DFT (r2SCAN) run on W₂VSi₆ [#21] finished: states at the Fermi level per eV per atom of its element (V 3d) = 0.82, states at the Fermi level per eV per atom of its element (W 5d) = 0.46, states at the Fermi level per eV per atom of its element (Si 3p) = 0.039
DFT (r2SCAN) run on SnGa₃Sr₂ [#69] finished: nearest neighbours (Ga–Ga) = 2.44 Å, nearest neighbours (Ga–Sn) = 2.66 Å, nearest neighbours (Sr–Ga) = 3.47 Å, nearest neighbours (Sr–Sn) = 3.49 Å
DFT (r2SCAN) run on Co₂ZrY₂(100) surface [#71], 7.5 Å slab finished: surface energy = 1.43 J/m2
PBEsol+U, on the structure from r2SCAN+U run on V₂Ti₂CrO₈ [#1] finished: electronic permittivity = 11.57
r2SCAN+rVV10 with HSE06 band edges run on trigonal selenium, selenium vacancy (V_Se) (remark: From another starting structure this defect rearranged the whole cell, so a lower form exists, its energies are upper limits, and its levels may be wrong) finished: emission width at 300 K (hole capture at charge -2) = 0.33 eV
HSE06 with spin–orbit coupling run on PtSiS [#29] finished: undoped Seebeck coefficient (900 K) = -272 μV/K
r2SCAN+rVV10 run on BaHo2CuO5 [Pnma] finished: lattice constant a = 12.060 Å, lattice constant b = 5.616 Å, lattice constant c = 7.065 Å [lab value: a = 12.182, b = 5.663, c = 7.134 Å (diffraction, on the paper's own axes)]
DFT (r2SCAN) run on Fe₃Sc₂Si [#194] finished: mean on site force constant (Sc) = 123 N/m, mean on site force constant (Fe) = 159 N/m, mean on site force constant (Si) = 138 N/m
HISS run on RuMo₇ [#229], constrained to the V₇Ru lattice finished: bulk modulus = 559 GPa
r2SCAN+rVV10 run on amorphous Ge8In5Se87 (remark: a learned potential made the glass) finished: mean Born charge (Ge) = 2.48 e, mean Born charge (In) = 2.80 e, mean Born charge (Se) = -0.36 e
DFT (r2SCAN) run on Pt₃HfLa₂Ge₄ [#115] finished: plasma frequency = 3.13 eV, rms Fermi velocity = 4.34 ×10⁵ m/s, resistivity times mean free path = 25.8 ×10⁻¹⁶ Ω m², lowest plasma frequency = 1.08 eV, highest plasma frequency = 3.76 eV, resistivity times mean free path along best axis = 18.6 ×10⁻¹⁶ Ω m²
DFT (r2SCAN) run on Ga₄Ir₂Mn [#166] finished: colour CIELAB (L*) = 76, colour CIELAB (a*) = 5, colour CIELAB (b*) = 10, colour CIELAB (C*) = 11
r2SCAN with HSE06 band edges run on ZrSr₂O₄ [#55], lithium on the strontium site (Li_Sr), at the chemical potential limit most favorable to the defect finished: formation energy with Fermi level in mid gap = 0.33 eV
hybrid DFT (HSE06) run on Ca3Ga3N5 [P-1] finished: calculated band gap = 2.92 eV
r2SCAN+rVV10 run on Cs3PbBi2 [Ibam] finished: interband ε2 (0.5 eV) = 0.52, interband ε2 (0.75 eV) = 3.8, interband ε2 (1 eV) = 9.1, interband ε2 (1.25 eV) = 4.9, interband ε2 (1.5 eV) = 5.3, interband ε2 (2 eV) = 8.7
HSE06 with spin–orbit coupling run on Ti₃Ca₂O₈ [#12], hole transport finished: Seebeck coefficient at 600 K (doping 1e+18 per cm³) = 792 μV/K, Seebeck coefficient at 600 K (doping 1e+19 per cm³) = 593 μV/K, Seebeck coefficient at 600 K (doping 1e+20 per cm³) = 396 μV/K, Seebeck coefficient at 600 K (doping 1e+21 per cm³) = 202 μV/K
DFT (r2SCAN) run on hcp indium finished: absorption of a small sphere in water (400 to 700 nm) = 2.7 μm²/μm³, absorption of a small sphere in water (700 to 1350 nm) = 0.75 μm²/μm³
DFT (r2SCAN) run on Os₄Tb₃Ge₁₃ [#223] (remark: 4f levels left out) finished: calculated band gap = 0.00 eV
r2SCAN+rVV10 run on SnRbCsSe₃ [#12] finished: field gradient Vzz (Cs) = 5.69 ×10²¹ V/m², field gradient's asymmetry (Cs) = 0.10, quadrupole coupling size (Cs) = 0.472 MHz, highest NQR line (Cs) = 0.101 MHz, field gradient Vzz (Rb) = 1.58 ×10²¹ V/m², field gradient's asymmetry (Rb) = 0.87
DFT (r2SCAN) run on Ir₃NiSr₂Ge₄ [#115] finished: bulk modulus = 125 GPa
optB86b-vdW run on Si₂Se [#59] finished: volume = 22.0 Å³/atom
r2SCAN+DMFT at 600 K with a fixed double counting run on FeHf₄C₃P₂ [#11], double counting: fixed, bands: r2scan, kelvin: 600 finished: magnetic ions' share of the states at the poorer edge of the gap by DMFT, taken as 0 if there is no gap or a wide band sets it = 0.00 %
DFT (r2SCAN) run on PtYLiGe₂ [#119] finished: mean interband ε2 from 800 to 2500 nm = 27
DFT (r2SCAN) run on CeTe₂O₆ [#14] finished: formation energy = -1.95 eV/atom
WC run on NaLuSb2O6 [R3] (remark: doubtful: it relaxed to a cell whose proportions differ from the given one's by over 8%) finished: volume = 14.0 Å³/atom
DFT (PBEsol) run on zincblende indium(III) phosphide finished: mean lattice thermal conductivity at 300 K = 65.76 W/(m K), mean lattice thermal conductivity at 300 K with a single isotope of each element = 66.48 W/(m K) [lab value: thermal conductivity 68 W/(m K) (zincblende, 298 K)]
r2SCAN+rVV10 run on Np₂MnK₂Se₆ [#12] finished: volume = 30.1 Å³/atom
hybrid DFT (HSE06) run on Ce₃Na₃GeS₈ [#166] finished: sizes of the largest moments within atomic spheres (Ce) = 0.76 μB
r2SCAN+rVV10 run on C₁₅H₁₂N₄O₄ [#2] finished: electron density of states mass = 7.2 m_e, effective density of conduction states at 300 K = 4.8e+20 per cm³, distance to the next conduction band = 0.03 eV, hole mass = 28 m_e, hole density of states mass = 12 m_e, effective density of valence states at 300 K = 1e+21 per cm³
r2SCAN+U run on MnTi₅P₆O₂₄ [#1] finished: electrons per atom (filled shells, Mn 3d) = 5.2, band centre from the valence band top (filled shells, Mn 3d) = -2.53 eV, electrons per atom (filled shells, Ti 3d) = 2.0, band centre from the valence band top (filled shells, Ti 3d) = -4.08 eV, electrons per atom (filled shells, P 3p) = 1.0, band centre from the valence band top (filled shells, P 3p) = -7.53 eV
hybrid DFT (HSE06) run on AgSeH [#40] finished: calculated band gap = 1.30 eV
r2SCAN+rVV10 run on In2AsP [P-4m2], As and In on each other's sites, charge: 0 finished: energy to exchange two nearby atoms = 3.22 eV